{"formula": "KS9", "sg": "C2/c", "xc": "r²SCAN+rVV10", "atomic volume [Å3/atom]": 27.3}
{"formula": "SrAuZn2Al", "sg": "I4mm", "xc": "DFT-r2SCAN", "atomic volume [Å3/atom]": 21.0}
{"formula": "Y2Co4Si3P", "sg": "P4mm", "case": "spins alternating (100) planes", "xc": "SOGGA", "atomic volume [Å3/atom]": 13.8}
{"formula": "Cr2Mn", "sg": "Cmcm", "case": "+0.8% biaxial strain in the (010) plane", "xc": "r²SCAN+rVV10", "atomic volume [Å3/atom]": 11.1}
{"formula": "Sc3InAl2N6", "sg": "P-3m1", "xc": "DFT-PBEsol", "atomic volume [Å3/atom]": 10.4}
{"formula": "RbVS2", "sg": "C2/c", "xc": "r²SCAN+rVV10", "atomic volume [Å3/atom]": 27.2}
{"formula": "Cs2AuBi", "sg": "Cmcm", "case": "+3% biaxial strain in the (100) plane", "xc": "DFT-r2SCAN", "atomic volume [Å3/atom]": 46.9}
{"formula": "Sc2CI2", "sg": "P-3m1", "xc": "SCAN+rVV10", "atomic volume [Å3/atom]": 23.3}
{"formula": "C9H3Cl2NO2S", "sg": "C2/c", "case": "at 4.5 GPa", "xc": "PET-OMAD-S+D3(BJ) (machine-learned potential)", "atomic volume [Å3/atom]": 10.4, "lab value": "C9H3Cl2NO2S (C2/c) at ambient pressure: volume 13.11 Å³/atom (120 K, diffraction)"}
{"formula": "BaLaCuSe3", "sg": "Cmcm", "xc": "DFT-PBEsol", "atomic volume [Å3/atom]": 26.8}
{"formula": "GaAlS2Se", "sg": "Cm", "case": "+1% biaxial strain in the (100) plane", "xc": "DFT (LDA)", "atomic volume [Å3/atom]": 22.0}
{"formula": "SrMoO4", "sg": "I41/amd", "xc": "LAK", "atomic volume [Å3/atom]": 17.0, "lab value": "SrMoO4 (I41/a): volume 14.55 Å³/atom (diffraction)"}